crystal  space group  case  functional  atomic volume [A^3/atom]  observed
CsGaPb2  P4/mmm  -  r2SCAN+rVV10  43.0  -
ilmenite-type MgGeO$_{3}$  -  -  rigid-ion Morse (force field)  9.9  volume = 9.67 Å³/atom (diffraction)
fluorite-type ScH2  Fm-3m  -  PW91  9.1  volume = 9.12 Å³/atom (diffraction)
RbGeI$_{3}$  Pna2$_{1}$  -  r2SCAN+rVV10  40.6  RbGeI3 (Pm-3m): volume = 43.07 Å³/atom (diffraction)
Ga$_{2}$(BO$_{3}$)F$_{3}$  R32  -  r2SCAN0  9.3  -
Y$_{3}$Mg$_{2}$Sn$_{3}$  P6$_{3}$/mcm  -  r²SCAN  26.7  -
KHF$_{2}$  Pnnm  -  r2SCAN+rVV10  15.7  KHF2 (I4/mcm): volume = 13.68 Å³/atom (diffraction)
NaCaY2F9  P-3  -  r2SCAN0  12.4  -
PtPdSe$_{2}$S$_{2}$  Pc  -  rev-vdW-DF2  21.1  -
delafossite CuAlO$_{2}$  R$\bar{3}$m  uniaxial strain ε = -0.75% along [11$\bar{2}$0]  PET-OMAD-S (machine-learned potential)  9.9  unstrained CuAlO2 (R-3m): volume = 10.04 Å³/atom (diffraction)
BaC4O4  I4/mcm  -  r2SCAN+rVV10  13.7  volume = 13.94 Å³/atom (diffraction)
ZnMoN$_{2}$  P6$_{3}$/mmc  -  r²SCAN  9.9  -
ordered CdSe$_{0.25}$S$_{0.75}$  Cm  -  GGA-PBE  27.2  -
WB$_{2}$PS$_{3}$  P$\bar{3}$m1  -  r2SCAN+rVV10  15.1  -
BaNi$_{3}$Zn$_{5}$  Cmcm  -  r2SCAN+rVV10  16.5  -
KAgF4  I4/mcm  -  GGA-PBE  18.1  volume = 16.46 Å³/atom (diffraction)
B1 HfN  -  at 12 GPa  PET-OMAD-S (machine-learned potential)  10.9  HfN (Fm-3m) at ambient pressure: volume = 11.53 Å³/atom (diffraction)
CsRb$_{2}$AuF$_{4}$  P$\bar{3}$m1  -  r²SCAN  24.9  -
W$_{4}$Mo$_{3}$  C2/m  -  EAM (force field)  15.9  -
rock-salt LiBr  Fm-3m  -  GGA-PBE  20.9  volume = 20.81 Å³/atom (diffraction)
Sc3B5C  Cmcm  -  r²SCAN  9.7  -
hcp Mg  -  at 2 GPa  GGA-PBE  21.8  Mg (P63/mmc) at ambient pressure: volume = 23.24 Å³/atom (diffraction)
Er$_{4}$Hf$_{3}$O$_{12}$  P$\bar{1}$  -  r²SCAN  12.8  -
NiF4  C2/m  -  r²SCAN  11.3  -
Zn$_{3}$Ga$_{2}$Al  P6$_{3}$/mmc  -  r²SCAN  15.6  -
Hf4WC5  R-3m  -  GGA-PBEsol  11.7  -
antifluorite K$_{2}$S  -  uniaxial strain ε = +1% along [111]  GGA-PBEsol  33.1  unstrained K2S (Fm-3m): volume = 33.65 Å³/atom (diffraction)
AlB2-type ZrB$_{2}$  -  -  GGA-PBE  10.2  volume = 10.18 Å³/atom (diffraction)
La$_{3}$Pt$_{3}$Bi$_{4}$  I$\bar{4}$3d  -  r2SCAN+rVV10  26.3  -
rock-salt MgSe  Fm-3m  +3% uniaxial strain along [110]  r²SCAN  20.7  -
C15 LuNi$_{2}$  -  -  r²SCAN  14.3  volume = 14.81 Å³/atom (diffraction)
SrCu2As2  I4/mmm  -  r²SCAN  18.9  -